Computed values

Within DFT (PBE), Bi2Mg2Ca (P-3m1, no. 164) is found to have a volume per atom of 30.7 A^3/atom. Experiment gives it a volume of 29.57 Å³/atom (173 K, diffraction).